Calculated properties

MACE-MPA-0 (machine-learned potential) gives MgYIr2Ga2 in #164 ((0001)-plane biaxial strain: -1%) a lowest optical phonon at the zone centre (negative if imaginary) of 28.88 cm⁻¹.
r2SCAN meta-GGA predicts that the AgPbSnSbTe4 (1 0 0) surface in #47 has a surface energy of 0.2 J/m².
r2SCAN meta-GGA predicts that ZrAu5 in #189 has a shear modulus of 34.7 GPa, a Young's modulus of 96.7 GPa, a Poisson ratio of 0.39, a density of 16.5 g/cm³, a hydrostatic bulk modulus of 150 GPa and a universal anisotropy index of 0.85.
r2SCAN meta-GGA predicts that Nb5Mo3 in #123 has a formation energy of -0.1 eV per atom.
r2SCAN meta-GGA gives Fe4CoGe2 in R-3m a states at the Fermi level per eV per atom of its element (Fe 3d) of 0.49, a states at the Fermi level per eV per atom of its element (Co 3d) of 0.93, a states at the Fermi level per eV per atom of its element (Ge 4s) of 0.044 and a states at the Fermi level per eV per atom of its element (Ge 4p) of 0.22.
r2SCAN+rVV10 gives AgMgGaSe3 in #21 a density of 4.86 g/cm³, an energy above competing phases of 34 meV/atom and a cohesive energy of 3.49 eV/atom.
r2SCAN meta-GGA gives RhPd5Au6 in #71 a formation energy of 0.0 eV per atom.
In the lab, Ag8SnSe6 (Pmn21) shows a formation enthalpy of -320 kJ/mol (from the EMF of concentration cells). r2SCAN+D3 predicts that Ag8SnSe6 in #31 (remark: it relaxed far from the starting structure) has a formation energy of -0.2 eV per atom.
r2SCAN meta-GGA predicts that Ca3Co2Ge4 in #12 has a volume of 20 Å³ per atom.
r2SCAN meta-GGA gives cubic potassium bismuthate in #201 a bulk modulus of 65 GPa.
r2SCAN meta-GGA gives Y2MnGa10 in #139 a plasma frequency of 3.97 eV, a rms Fermi velocity of 6.46 ×10⁵ m/s, a resistivity times mean free path of 22.9 ×10⁻¹⁶ Ω m², a lowest plasma frequency of 3.04 eV, a highest plasma frequency of 4.36 eV and a resistivity times mean free path along best axis of 20.5 ×10⁻¹⁶ Ω m².
r2SCAN meta-GGA predicts that ScNiNO in #47 has a formation energy of -1.8 eV per atom.
r2SCAN+U gives SrFeF4 in I4/mcm (remark: without LO-TO splitting) a highest zone-center phonon of 462 cm⁻¹.
r2SCAN meta-GGA gives Pt2SnSb in #51 a shear modulus of 42.2 GPa, a Young's modulus of 115 GPa, a Poisson ratio of 0.36, a density of 12.7 g/cm³, a hydrostatic bulk modulus of 140 GPa and a universal anisotropy index of 0.63.
HSE06 hybrid DFT gives the O 1s core level of lanthanum oxyorthosilicate in #14 a binding energy from the valence band top of 526.53 eV.
r2SCAN meta-GGA predicts that MnAu6Zn2 in #12 has a mean Bader basin volume (Mn) of 11.2 Å³, a mean Bader basin volume (Au) of 19.3 Å³ and a mean Bader basin volume (Zn) of 12.1 Å³.